Tm2CuB4O10 (P21/c, Z = 2, diffraction) was studied experimentally, and its unit cell volume equals 302.5 Å³.

Sr3Al2O6 (cubic, Pa-3, 264 atoms per cell) was studied experimentally, and its unit cell volume equals 3986 Å³.

As measured, Cs2SrV4O12 (P4/mmm, Z = 1, diffraction) is found to have a unit cell volume of 349.7 Å³.

As measured, NaYS2 (R-3m, hexagonal axes, 12 atoms per cell, 302 K, diffraction) is found to have a unit cell volume of 269.9 Å³.

As measured, LiH2BrO (Cmcm, 40 atoms per cell, powder, diffraction) is found to have a unit cell volume of 512.1 Å³.

As measured, ZrFe2 (MgNi2 type (C36), P63/mmc, 24 atoms per cell) is found to have a unit cell volume of 345.4 Å³.

SiO2 (β-quartz, P6222, 9 atoms per cell, 870 K) was studied experimentally, and its unit cell volume equals 119.8 Å³.

ZnV2O4 (Fd-3m, Z = 8, powder XRD) was studied experimentally, and its unit cell volume equals 594.4 Å³.

As measured, HfC (NaCl type, Fm-3m, 8 atoms per cell, 753 K) is found to have a unit cell volume of 99.38 Å³.

ZnAg2SnS4 (I-4, 16 atoms per cell, 295 K, joint neutron and X-ray powder Rietveld refinement) was studied experimentally, and its unit cell volume equals 364.2 Å³.

As measured, NdSb (Fm-3m, Z = 4, diffraction) is found to have a unit cell volume of 253.6 Å³.

Cs4Sn2Au7 (R-3m, hexagonal axes, Z = 3, diffraction) was studied experimentally, and its unit cell volume equals 1186 Å³.

As measured, C9H6O2S2 (P-1, 38 atoms per cell, 170 K, diffraction) is found to have a unit cell volume of 423.8 Å³.

Cs2PbI2Cl2 (I4/mmm, 14 atoms per cell, single crystal, 293 K, single-crystal X-ray diffraction) was studied experimentally, and its unit cell volume equals 600.2 Å³.

As measured, Ti2SiC (P63/mmc, Z = 2, powder XRD) is found to have a unit cell volume of 102.9 Å³.

As measured, NaB11H12C (Pca21, Z = 4, diffraction) is found to have a unit cell volume of 950.3 Å³.

As measured, Ge3N4 (P63/m, 14 atoms per cell, powder) is found to have a unit cell volume of 172 Å³.

Mg (hexagonal, P63/mmc, 2 atoms per cell) was studied experimentally, and its unit cell volume equals 46.19 Å³.

FeC6O8N8H12 (P-1, Z = 1, 123 K, diffraction) was studied experimentally, and its unit cell volume equals 373 Å³.

ZrO2 (cubic fluorite, Fm-3m, Z = 4) was studied experimentally, and its unit cell volume equals 134.2 Å³.

Mn2SnO4 (spinel, Fd-3m, Z = 8, X-ray diffraction) was studied experimentally, and its unit cell volume equals 700 Å³.

As measured, YHg3 (Mg3Cd type, hexagonal, P63/mmc, Z = 2, powder X-ray diffraction) is found to have a unit cell volume of 180.7 Å³.

Rb2CuBr2Cl2 (Cmce, 28 atoms per cell, diffraction) was studied experimentally, and its unit cell volume equals 854.5 Å³.

As measured, Co2SiO4 (γ (spinel), Fd-3m, 56 atoms per cell, 296 K, X-ray diffraction) is found to have a unit cell volume of 539.2 Å³.

As measured, Ge3Mo5 (I4/mcm, Z = 4, single crystal, single-crystal diffraction) is found to have a unit cell volume of 481.2 Å³.

C10H8N3O6V (C2, Z = 2, 293 K, diffraction) was studied experimentally, and its unit cell volume equals 577.6 Å³.

PtSb2 (Pa-3, 12 atoms per cell) was studied experimentally, and its unit cell volume equals 267.1 Å³.

As measured, AlCu2Mn (cF16, Fm-3m, Z = 4) is found to have a unit cell volume of 213.8 Å³.

As measured, ZrNi3 (P63/mmc, 8 atoms per cell, diffraction) is found to have a unit cell volume of 105 Å³.

CaMnO3 (Pnma, Z = 4, powder, X-ray diffraction) was studied experimentally, and its unit cell volume equals 207.5 Å³.

As measured, UNi2 (P63/mmc, 12 atoms per cell, single crystal, single-crystal diffraction) is found to have a unit cell volume of 176.5 Å³.

As measured, GdH8C6SNO9 (P-1, 52 atoms per cell, 293 K, diffraction) is found to have a unit cell volume of 571.9 Å³.